We ran optB88-vdW on Pb2Sn2S2TeSe (space group Pm) (3 + 3 superlattice) and found that its V/N is 30.1 Å³ per atom.
When LiCaSb (space group P63mc) is calculated with DFT (r2SCAN), the mass per unit volume is 3.78 g/cm^3, the E_hull (compound itself excluded from the hull) is 28 meV atom⁻¹ and the cohesive energy (E_coh) is 3.15 eV/atom.
We ran DFT-PBE on B20 RuSi and found that its calculated minimum vertical band gap is 0.333 eV. In experiments on it, the band gap is 0.31 eV (activated resistivity).
We ran SevenNet-0 (machine-learned potential) on Ca2TiRuO6 (space group P4/mmm) and found that its compression modulus is 177 GPa.